First-principles data

Calculations on Rb4Ce3USe8 (space group R-3m, No. 166) with r2SCAN+rVV10 yield a hull distance of 0.0 meV atom⁻¹, an atomisation energy per atom of 4.67 eV atom⁻¹, a ρ of 5.17 g/cm³ and a heat of formation with spin-orbit effects included of -1.907 eV atom⁻¹.
Calculations on AuTe2Se (space group C2/m, No. 12) with r2SCAN+rVV10 yield a spectral extent of optical hyperbolicity of 0.00 eV and an average interband contribution to Im(ε) in the 800–2500 nm range of 55.
With r2SCAN+U, we obtain for orthorhombic SrMg$_{14}$MnO$_{16}$ (space group Pmmm, #47) a Mg–O nearest-neighbor distance of 1.96 Å, a Mn–O nearest-neighbor distance of 2.01 Å and a Sr–O nearest-neighbor distance of 2.18 Å.
With DFT-r2SCAN, we obtain for cubic Sc$_6$In$_2$O (space group Fm$\bar{3}$m, #225) a spectral reflectance R(λ) at 450 nm of 40 %, a spectral reflectance R(λ) at 550 nm of 53 %, a spectral reflectance R(λ) at 633 nm of 50 % and a spectral reflectance R(λ) at 650 nm of 50 %.
Calculations on triclinic V$_2$O$_2$F$_3$ (space group P$\bar{1}$, #2) with r2SCAN+U yield an ω$_{max}$ of 755 1/cm, a highest longitudinal-optic mode frequency at the Brillouin zone centre of 723 1/cm, a first moment of the normalized phonon density of states of 349 1/cm, an equivalent Debye temperature for the first phonon frequency moment of 670 K, a width of the widest forbidden frequency range between phonon bands of 0 1/cm and an E$_{ZPE}$ of 65.0 meV atom⁻¹.
Calculations on La2Mg4RuAg (space group Amm2) with DFT-r2SCAN yield a spectral reflectance R(λ) at 450 nm of 54 %, a spectral reflectance R(λ) at 550 nm of 57 %, a spectral reflectance R(λ) at 633 nm of 60 % and a spectral reflectance R(λ) at 650 nm of 60 %.
Calculations on cubic Mg$_3$SnN (space group Pm$\bar{3}$m, #221) with DFT-r2SCAN yield a ratio of the second-largest to the largest principal plasma energy of 1, a fraction of incident solar radiation absorbed by a flat surface of 48 %, a luminous transmittance in daylight (200 nm film) of 0.00 %, a localised surface plasmon Q factor (−ε$_1$/ε$_2$) for 555 nm light of 0.00, a reflectance R at λ = 555 nm of 27 % and a reflectance difference between polarizations at 555 nm of 0 points.
With DFT-HSE06, we obtain for Bi6IrO12 (space group P-1) a calculated minimum direct band gap of 1.53 eV.
With r2SCAN+rVV10, we obtain for a MgS(100)/InPO$_4$(011) junction a separation work of 1.12 J m⁻², a shortest distance across the interface of 1.94 Å and an interface dipole Δ of -1.69 eV.
Calculations on cubic Ba$_2$HfZrSe$_6$ (space group Fm$\bar{3}$m, #225) with r2SCAN+rVV10 yield a hull distance of 90 meV atom⁻¹, an atomisation energy per atom of 5.20 eV atom⁻¹, a ρ of 5.95 g/cm³ and a heat of formation with spin-orbit effects included of -1.861 eV atom⁻¹.
Calculations on electrons in KLaPdO3 (space group C2/m) with r2SCAN + spin-orbit coupling (remark: The undoped crystal's own electrons and holes change the coefficient by 10 μV/K or more up to 10¹⁸ per cm³ at 600 K and up to 10¹⁹ at 900 K, and the second set's often at heavier doping and lower temperature too. Those values hang on the gap, and on giving electrons and holes the same relaxation time. r2SCAN usually makes a gap too narrow. HSE06 gives these bands a gap of 2.19 eV) yield an absolute Seebeck coefficient S(T = 300 K) at doping level N = 1e+18 cm⁻³ of -569 uV/K, an absolute Seebeck coefficient S(T = 300 K) at doping level N = 1e+19 cm⁻³ of -372 uV/K, an absolute Seebeck coefficient S(T = 300 K) at doping level N = 1e+20 cm⁻³ of -179 uV/K and an absolute Seebeck coefficient S(T = 300 K) at doping level N = 1e+21 cm⁻³ of -49 uV/K.
With r2SCAN+rVV10, we obtain for monoclinic VTe$_3$ (space group P2$_1$/m, #11) a shear modulus G of 12.4 GPa, a Young's modulus E of 31.1 GPa, a Poisson ratio of 0.26, a ρ of 6.45 g/cm³, a bulk modulus of 20.0 GPa and a universal anisotropy factor A$_U$ of 2.2.
With r2SCAN+U, we obtain for rhombohedral NiTi$_4$(PO$_4$)$_6$ (space group R$\bar{3}$, #148) a P–O nearest-neighbor distance of 1.51 Å, a Ti–O nearest-neighbor distance of 1.86 Å and a Ni–O nearest-neighbor distance of 2.13 Å.
With DFT-r2SCAN, we obtain for monoclinic Sr$_2$Os$_3$B$_5$ (space group C2, #5) a mean atomic volume of 14.6 A^3/atom.
Calculations on rhombohedral Mo$_8$Ga$_{40}$C (space group R$\bar{3}$, #148) with DFT-r2SCAN yield a DOS at E$_F$ of 0.37 per eV per atom.
Calculations on monoclinic Rh$_2$NiAg$_3$ (space group C2/m, #12) with DFT-r2SCAN yield a spin polarisation near the Fermi level of -52.27 % and a maximum atom-resolved spin moment of 0.969 μB.
Calculations on tetragonal CaHg$_2$CdF$_8$ (space group I$\bar{4}$m2, #119) with DFT-r2SCAN yield a mean atomic volume of 13.7 A^3/atom.
With DFT-HSE06, we obtain for rhombohedral HgPbSTe (space group R3m, #160) a mean atomic volume of 35.4 A^3/atom.
Calculations on monoclinic Li$_2$Mn(CO$_3$)(PO$_4$) (space group P2$_1$/m, #11) with r2SCAN+U yield a mean atomic volume of 11.1 A^3/atom.
With HSE06 + spin-orbit coupling, we obtain for conduction electrons in orthorhombic Ag$_2$SnTe$_2$S (space group Cmc2$_1$, #36) an absolute Seebeck coefficient S(T = 300 K) at doping level N = 1e+18 cm⁻³ of -218 uV/K, an absolute Seebeck coefficient S(T = 300 K) at doping level N = 1e+19 cm⁻³ of -74 uV/K and an absolute Seebeck coefficient S(T = 300 K) at doping level N = 1e+20 cm⁻³ of -39 uV/K.
Calculations on 1T-NbTe$_2$ (space group P$\bar{3}$m1, #164) (uniaxially strained by -1.5% along [1$\bar{1}$00]) with HSE06+D3(BJ) (remark: without LO-TO splitting) yield a highest-frequency Γ mode without LO–TO splitting of 285 1/cm. In experiments on unstrained NbTe2 (monoclinic distorted 1T, C2/m), the highest zone-centre phonon is 254.1 cm⁻¹ (Raman spectroscopy).
With HISS, we obtain for Au2AgZn (space group P4/mmm) (at 12 GPa) (remark: without LO-TO splitting) a highest-frequency Γ mode without LO–TO splitting of 204 1/cm.
With DFT-r2SCAN, we obtain for hexagonal Ti$_3$InB$_4$ (space group P$\bar{6}$m2, #187) a first-step mass gain due to Al uptake of 10.7 %.
With DFT-r2SCAN, we obtain for delafossite AgScO2 (space group R-3m) a specific heat c$_v$ at 298 K of 0.433 kJ/(kg K).
Calculations on monoclinic Li$_6$Br$_5$Cl (space group C2/m, #12) with DFT-r2SCAN yield a hull distance of 11 meV atom⁻¹, an atomisation energy per atom of 3.24 eV atom⁻¹ and a ρ of 3.31 g/cm³.
Calculations on orthorhombic Y$_2$AlSn (space group Amm2, #38) with DFT-r2SCAN yield a lightness in the CIE L*a*b* color space of 72, a CIELAB a* of -3, a b* coordinate in CIELAB colour space of 6 and a C* of 7.
With DFT-r2SCAN, we obtain for orthorhombic Nb$_4$Mn$_2$Si$_5$ (space group Ibam, #72) a maximum integrated spin magnetization within an atomic sphere of 2.70 μB and an altermagnetic stabilisation energy, min E$_{other}$ − min E$_{AM}$ of -363 meV per magnetic atom.
With DFT-r2SCAN, we obtain for rhombohedral Sr$_3$Mg$_2$In$_7$ (space group R$\bar{3}$m, #166) an elastic stiffness constant C$_{11}$ of 69.4 GPa, an elastic stiffness constant C$_{12}$ of 24.4 GPa, an elastic stiffness constant C$_{13}$ of 25.7 GPa, an elastic stiffness constant C$_{33}$ of 75.3 GPa, an elastic stiffness constant C$_{44}$ of 21.1 GPa and an elastic stiffness constant C$_{14}$ of -1.1 GPa.
With DFT-r2SCAN, we obtain for rhombohedral Pd$_3$CuSb$_8$ (space group R$\bar{3}$, #148) a 400–700 nm absorption cross section per volume of a sphere in water in the small-particle limit of 9.7 μm²/μm³ and a 700–1350 nm absorption cross section per volume of a sphere in water in the small-particle limit of 3.2 μm²/μm³.
Calculations on the cubic GaF$_3$ (110) surface (space group Pm$\bar{3}$m, #221) with DFT-r2SCAN yield a surface ionization potential of 10.57 eV.
With DFT-r2SCAN, we obtain for K3Ag2F7 (space group Ccce) a visible light transmittance of a 10 nm film of 96 %, a spectral extent of optical hyperbolicity of 0.28 eV and an average interband contribution to Im(ε) in the 800–2500 nm range of 7.3.
Calculations on Sc6NpO12 (space group R-3) with DFT-r2SCAN yield a Np–O nearest-neighbor distance of 2.05 Å and a Sc–O nearest-neighbor distance of 2.06 Å.